First-principles data

Task: estimate the r2SCAN result for TcTiSi2 (Pmc2_1).
Answer: density 6.08 g/cm³, energy above competing phases 185 meV/atom, cohesive energy 5.62 eV/atom and states at Fermi level 0.54 per eV per atom

Q: What does PBEsol give for diamond (C) ([001] axis strained by +1.6%, remaining dimensions unchanged)?
A: The mean distance to the nearest neighbour is 1.546 Å, the shortest distance from C to its first shell of neighbours is 1.546 Å and the longest distance from C to its first shell of neighbours is 1.546 Å.

Task: estimate the r2SCAN+U result for GaMnLa2O6 (C2/m).
Answer: density 6.86 g/cm³ and energy above competing phases 18 meV/atom

Task: estimate the r2SCAN result for hexagonal ReB2 (at p = 4 GPa).
Answer: resistivity from phonons at 300 K (in the basal plane) 12.10 μΩ cm, resistivity from phonons at 300 K (along c) 2.834 μΩ cm, electron-phonon coupling constant λ 0.227 and electrons' mean free path at 300 K 18.37 nm

Q: What does PBEsol give for B1 HfC (+1% biaxial strain parallel to (001))?
A: The calculated band gap is 0.00 eV.

Q: What does LDA give for TiGe (P6_3/mmc) (remark: doubtful)?
A: The mean Fermi velocity is 3.318 10⁵ m/s.

Q: What does rev-vdW-DF2 give for NaH (P6_3/mmc)?
A: The density is 1.21 g/cm³.
Experiment gives NaH (Fm-3m) a density of 1.36 g/cm³ (298 K).

Q: What does PBEsol give for KCl (remark: without LO-TO splitting)?
A: The highest zone-center phonon is 139 cm-1.
Experiment gives it a highest zone-centre phonon of 145.4 cm⁻¹.

Task: estimate the PBE result for β-brass (CuZn) (Pm-3m) (+2% biaxial strain in the (111) plane).
Answer: density of states within about 0.2 eV of the Fermi level 0.247 states/eV per atom and mean Fermi velocity 12.93 10⁵ m/s

Task: estimate the LDA result for RhRuSi2 (P2_1).
Answer: depth of absorption at 30.4 nm by TDDFT 19.9 nm, depth of absorption at 58.4 nm by TDDFT 7.9 nm, reflectance at 30.4 nm by TDDFT 1.05 % and reflectance at 58.4 nm by TDDFT 26.3 %

Task: estimate the r2SCAN+rVV10 result for BiIn2 (P6_3/mmc).
Answer: density 8.58 g/cm³, cohesive energy 2.59 eV/atom and states at Fermi level 0.42 per eV per atom

Q: What does PBE give for Ir4LiKSi4 (P4/mmm)?
A: The volume is 18.6 Å³/atom.